Calculated properties

Calculations on BiCsO<sub>2</sub> (C2/c, No. 15) with G0W0 with spin-orbit coupling yield a calculated band gap of 3.90 eV.
Calculations on As<sub>2</sub>Sn<sub>3</sub> (Pn-3m, No. 224) (at a pressure of 0.5 GPa) with PBEsol yield a calculated band gap of 0.00 eV.
With HSE06, we obtain for ZrTiS6 (Pm) a calculated band gap of 1.48 eV.
With HSE06, we obtain for GaN<sub>4</sub>PZn<sub>2</sub> (I-4, No. 82) a calculated band gap of 3.94 eV.
Calculations on AgCr2Se3Br (R-3m) with PBE yield a calculated band gap of 0.00 eV.
With r2SCAN+rVV10, we obtain for Cs<sub>2</sub>I<sub>6</sub>LaLi (I4/m, No. 87) a calculated band gap of 3.63 eV.
Calculations on bismuth(III) bromide (BiBr<sub>3</sub>) (R-3, No. 148) with r2SCAN+rVV10 yield a calculated band gap of 3.10 eV.
With HSE06, we obtain for ZrBrCl4 (P-1) a calculated band gap of 3.11 eV.
With HSE06, we obtain for Cs<sub>4</sub>F<sub>5</sub>Rb (I4/m, No. 87) a calculated band gap of 7.27 eV.
Calculations on AlNa<sub>3</sub>P<sub>2</sub> (Ibam, No. 72) with DD-r2SCANH yield a calculated band gap of 2.74 eV.
With HSEsol, we obtain for rubidium tetraselenotungstate (Rb<sub>2</sub>WSe<sub>4</sub>) (Pnma, No. 62) a calculated band gap of 1.99 eV.
When BaGeLi2S4 (I-42m) is measured, the band gap is 3.66 eV (tetragonal). With HSE06, we obtain for BaGeLi<sub>2</sub>S<sub>4</sub> (I-42m, No. 121) a calculated band gap of 3.22 eV.
With r2SCAN, we obtain for Hf<sub>2</sub>Mo<sub>3</sub>N<sub>8</sub>Ti<sub>3</sub> (Pm, No. 6) (at a pressure of 15 GPa) a calculated band gap of 0.00 eV.
Measurements on C (diamond, Fd-3m) at ambient pressure find a band gap of 5.5 eV. Calculations on cubic diamond (carbon) (at a pressure of 8 GPa) with SCC-DFTB (tight binding) yield a calculated band gap of 7.04 eV.
Calculations on F<sub>6</sub>Hg<sub>3</sub>Sn (Pbca, No. 61) (NM calculation) with r2SCAN yield a calculated band gap of 2.78 eV.
Calculations on NaLi5(CO3)3 (P1) with DD-r2SCANH yield a calculated band gap of 10.00 eV.
With r2SCAN, we obtain for As<sub>2</sub>MoSi (I-42d, No. 122) a calculated band gap of 0.00 eV.
With TPSS, we obtain for SiSn (P-6m2, No. 187) (ε<sub>biax</sub> = -0.8% in the (0001) plane) a calculated band gap of 0.21 eV.
Calculations on CsCuF6 (R-3) with HSE06 yield a calculated band gap of 2.89 eV.
With HSE06, we obtain for F<sub>6</sub>HfPb (P-31c, No. 163) a calculated band gap of 7.03 eV.
Calculations on AsBeGaTe (R3m, No. 160) with HSE06 yield a calculated band gap of 1.68 eV.
Calculations on BBr<sub>2</sub>Ta<sub>2</sub> (P-3m1, No. 164) with r2SCAN+rVV10 yield a calculated band gap of 0.00 eV.
As measured, GaN (P63mc) has a band gap of 3.5 eV (hexagonal, 0 K). With PBE0, we obtain for wurtzite GaN (P63mc) a calculated band gap of 3.95 eV.
With r2SCAN+rVV10, we obtain for AgScSe<sub>2</sub> (R-3m, No. 166) a calculated band gap of 1.25 eV.
With r2SCAN, we obtain for Ba<sub>2</sub>O<sub>2</sub>RaTe (Immm, No. 71) a calculated band gap of 2.18 eV.
With PBEsol, we obtain for Ga5AlP6 (P1) a calculated band gap of 1.46 eV.
Calculations on CdCN2 (R-3m) with PBE0@PBE yield a calculated band gap of 4.28 eV.
When unstrained BaCu2Se2 (Pnma) is measured, the band gap is 1.63 eV (diffuse reflectance). With r2SCAN+SOC, we obtain for BaCu2Se2 (I4/mmm) (-1.5% biaxial strain in the (001) plane) a calculated band gap of 0.59 eV.
Calculations on NaLaO2 (I41/amd) with RPBE yield a calculated band gap of 3.27 eV.
Calculations on hexagonal trilithium phosphide with B3LYP yield a calculated band gap of 2.11 eV.
With PBEsol, we obtain for Sc5FeGe2 (Cmcm) a calculated band gap of 0.00 eV.
Experiment gives CaS (Fm-3m) a band gap of 4.43 eV (NaCl type, single crystal, 2 K, indirect, X conduction band to Gamma valence band). With GW (G₀W₀@LDA), we obtain for rock-salt calcium monosulfide (Fm-3m, No. 225) a calculated band gap of 4.11 eV.